Simulation summary

Measurements on SrCrO4 (P21/c) find a volume of 14.26 Å³/atom (diffraction). PBEsol, at 300 K with vibrations predicts that hexagonal SrCrO$_4$ (space group No. 180) has a mean atomic volume at T = 300 K from the PBEsol functional with lattice vibrations of 18.28 Å^3/atom.
r2SCAN predicts that tetragonal YbHBr (space group No. 129) has a crystal density of 7.13 g/cm³, an E$_{compound}$ − E$_{competing}$ phases of -26 meV atom⁻¹ and an E$_{coh}$ of 3.38 eV atom⁻¹.
LDA gives rhombohedral CsYCdTe$_3$ (space group No. 160) (compare: structure) a volume in the local-density approximation of 35.43 Å^3/atom and a LDA-calculated formation enthalpy ΔH$_f$ at 0 K of -1.056 eV atom⁻¹.
r2SCAN gives hexagonal PbTaS$_2$ (space group No. 194) a V/N of 22.0 Å^3/atom.
PBEsol predicts that YGaN2 (space group P-4m2) has a polarization-averaged long-wavelength refractive index of 2.684.
r2SCAN gives rhombohedral La$_2$Ge$_2$NH (space group No. 160) a formation enthalpy of -0.98 eV atom⁻¹.
strained cells' levels (r2SCAN, without spin-orbit coupling) gives Cs2LiBiBr6 (space group Fm-3m) (temperature: 300, bands: hse06, carriers: holes, doping: 19) a valence-band deformation potential of 1.1 eV.
PET-MAD-S 1.6 (machine-learned potential) predicts that trigonal Ga$_2$AlP$_3$ (space group No. 156) has an average κ$_L$ at 300 K of 49.78 W m-1 K-1, a κ$_L$ (⊥ c, 300 K) of 54.57 W m-1 K-1, a lattice thermal conductivity in the c direction at 300 K of 40.19 W m-1 K-1 and an average lattice thermal conductivity of the isotopically pure crystal at 300 K of 51.25 W m-1 K-1.
Experimentally, bulk ZnSe (F-43m) has a band gap of 2.8 eV (0 K). HSE06@PBE gives the zinc-blende ZnSe (110) surface (space group No. 216) (14.2 Å film) a theoretical lowest direct bandgap of 2.526 eV.
PBE gives VWFe4Al2 (space group P4/mmm) (1 + 1 superlattice) (remark: doubtful) a mean density of states in a window of roughly ±0.4 eV centred on E$_F$ of 0.573 states/eV per atom and a spin polarization P close to the Fermi level of 41.29 %.
Measurements on unstrained LiAlO2 (P41212) find a volume of 10.43 Å³/atom (345 K, diffraction). PET-OMat-S (machine-learned potential) predicts that alpha-LiAlO$_2$ (-1.5% uniaxial strain along [0001]) has a V/N of 8.1 Å^3/atom.
r2SCAN+rVV10 gives monoclinic RbTlSbF$_5$ (space group No. 8) a crystal density of 5.91 g/cm³, an E$_{compound}$ − E$_{competing}$ phases of 13 meV atom⁻¹ and an E$_{coh}$ of 3.86 eV atom⁻¹.
HSE06 gives LiZnPS4 (space group P-42c) a theoretical smallest valence-to-conduction band separation at the same k-point of 4.12 eV.
revPBE predicts that trigonal SrCd$_2$As$_2$ (space group No. 164) (-2.4% biaxial strain in the (0001) plane) has a theoretical bandgap of 0.37 eV.
r2SCAN+rVV10 predicts that monoclinic HgVO$_3$ (space group No. 14) has a formation enthalpy of -1.91 eV atom⁻¹.
r2SCAN+rVV10 predicts that the defect chalcopyrite HgAl$_2$Se$_4$ (100) surface has a γ$_{surf}$ of 0.59 J/m².